{"compound": "YCoRh2Ga4", "space_group": "R-3m", "method": "DFT-r2SCAN", "remark": "metallic, and in good metals electrons carry most of the heat", "bulk/shear modulus ratio": 2.23, "compressional wave velocity [km s⁻¹]": 4.86, "shear sound velocity [km s⁻¹]": 2.58, "v_m [km s⁻¹]": 2.88, "Debye temperature T_D [K]": 341, "minimum phonon thermal conductivity [W m-1 K-1]": 0.88}
{"compound": "Ra4SbBr4", "space_group": "C2/m, #12", "method": "r²SCAN+rVV10", "R at λ = 450 nm [%]": 14, "R at λ = 550 nm [%]": 15, "R at λ = 633 nm [%]": 11, "R at λ = 650 nm [%]": 11}
{"compound": "Mg7P3", "space_group": "P63mc, #186", "method": "PET-OMat-S (machine-learned potential)", "volume [Å3/atom]": 19.8}
{"compound": "IrKRb2F6", "space_group": "C2/m, #12", "method": "DFT-r2SCAN", "enthalpy of formation [eV/atom]": -2.52}
{"compound": "Tl4CdV5O15Cl", "space_group": "P4", "method": "DFT-r2SCAN", "max. longitudinal piezo coefficient e [C/m2]": 0.57, "maximum longitudinal piezoelectric strain coefficient [pC/N]": 27.0, "maximum shear piezoelectric coefficient d [pC/N]": 21.3, "magnitude of the hydrostatic piezoelectric coefficient d_h [pC/N]": 21.3, "maximum longitudinal piezoelectric voltage coefficient [mV m/N]": 242, "highest thickness coupling coefficient k_t² [%]": 11.4}
{"compound": "PtZnBa3O6", "space_group": "R-3c, #167", "system": "Pt-on-Zn antisite defect (Pt_Zn), optimal growth conditions for forming the defect", "method": "r²SCAN with HSE06 band edges", "E_form at the VBM (q = -1) [eV]": 3.46, "E_form at the VBM (q = -2) [eV]": 6.65}
{"compound": "Ag2GeSTe2", "space_group": "Cmc21, #36", "method": "PET-OMAD-S+D3(BJ) (machine-learned potential)", "Voigt–Reuss–Hill shear modulus [GPa]": 12.87, "modulus of elasticity (Hill average) [GPa]": 35.50, "polycrystalline Poisson's ratio ν (Hill average)": 0.379, "longitudinal wave velocity of the polycrystalline aggregate [km s⁻¹]": 3.260, "polycrystalline shear wave velocity [km s⁻¹]": 1.438, "θ_D^el [K]": 164.0}
{"compound": "Al27Ni4Fe2", "space_group": "P1, #1", "system": "57Fe Mössbauer spectrum", "method": "DFT-r2SCAN", "average isomer shift relative to α-Fe [mm/s]": 0.05}
{"compound": "InPdCa", "space_group": "Pnma, #62", "system": "dilute limit of Sb doping", "method": "DFT-r2SCAN", "remark": "it replaces In; with a chemical potential of -0.78 eV for the replaced atom", "solution enthalpy referenced to the pure solute element [eV]": -1.25}
{"compound": "NbFeBiSrO6", "space_group": "R3, #146", "method": "PBEsol+U", "largest on-site spin moment [Bohr magnetons]": 3.789}
{"compound": "CuTeCl6", "space_group": "C2", "method": "r²SCAN+rVV10", "energy above the ground-state hull [meV atom⁻¹]": 67, "cohesive energy [eV/atom]": 2.55, "ρ [g/cm^3]": 3.10, "formation energy E_f calculated with spin–orbit coupling (SOC) [eV/atom]": -0.730}
{"compound": "Cu4Nb4TaSi4", "space_group": "I4/m, #87", "system": "Ag-for-Cu substitution (Ag_Cu), substituted fraction x = 1/8", "method": "DFT-r2SCAN", "density of states N(E) averaged over approximately E_F ± 0.4 eV [states/eV per atom]": 0.309}
{"compound": "MgZn2O3", "space_group": "I-4m2", "method": "SevenNet-l3i5 (machine-learned potential)", "enthalpy of formation [eV/atom]": -1.83}
{"compound": "Al9Co3Y2", "space_group": "Cmcm, #63", "method": "DFT-r2SCAN", "bulk modulus B_0 [GPa]": 120}
{"compound": "Pt2NiTe6", "space_group": "R-3, #148", "method": "DFT (LDA)", "density of states N(E) averaged over approximately E_F ± 0.4 eV [states/eV per atom]": 0.456, "alloy formation enthalpy from the P-3m1 parent compounds PtTe2 and NiTe2 [meV atom⁻¹]": 6.395}
{"compound": "IrPd2O6", "space_group": "Pnnm, #58", "method": "DFT-r2SCAN", "modulus of rigidity [GPa]": 91.6, "E [GPa]": 239, "Poisson's ratio": 0.31, "ρ [g/cm^3]": 8.71, "bulk modulus under hydrostatic loading [GPa]": 204, "universal anisotropy factor A_U": 1.4}
{"compound": "olivine-type SnMg2S4", "method": "DFT-r2SCAN", "energy above the ground-state hull [meV atom⁻¹]": 10, "cohesive energy [eV/atom]": 3.80, "ρ [g/cm^3]": 3.21, "formation energy E_f calculated with spin–orbit coupling (SOC) [eV/atom]": -1.157, "lab value": "density 3.237 g/cm³ (orthorhombic, single crystal, calculated from X-ray cell)"}
{"compound": "C12H8N4Nd2O14", "space_group": "C2/c", "method": "r²SCAN+rVV10", "bulk modulus B_0 [GPa]": 28}
{"compound": "In4Cu3Ni5", "space_group": "P3m1, #156", "system": "Pt-for-Cu substitution (Pt_Cu) (next to 5 In and 9 Ni), substituted fraction x = 1/9", "method": "GAM", "remark": "doubtful: it includes the strain energy of another functional's geometry", "substitutional energy [eV]": -0.59}
{"compound": "CaSrNCl", "space_group": "P21/m, #11", "method": "a hybrid's calculation of manganese's light (HSE06 ΔSCF on r²SCAN+U's structure, scaled to measurement)", "Mn²⁺ emission energy [eV]": 1.52}
{"compound": "Ga4AgS7", "space_group": "Pmn21, #31", "method": "r²SCAN+rVV10 shifted to the HSE06 gap", "direct absorption edge (α = 10 μm⁻¹) [eV]": 0.54, "ideal solar cell efficiency for a 0.5 μm thick absorber with direct absorption only [%]": 15.1}
{"compound": "SnIn3Ca4", "space_group": "P4/mmm, #123", "method": "DFT-r2SCAN", "wavelength of the dip in R(λ) [nm]": 500, "reflectivity at the dip wavelength [%]": 51}
{"compound": "InPtTi", "space_group": "P63/mmc, #194", "method": "rMS-RPBEl", "remark": "doubtful: it includes the strain energy of another functional's geometry", "enthalpy of formation [eV/atom]": -0.62}
{"compound": "Mg2NbPd3Sb3", "space_group": "Cc", "method": "DFT-HSE06", "theoretical energy gap [eV]": 0.70}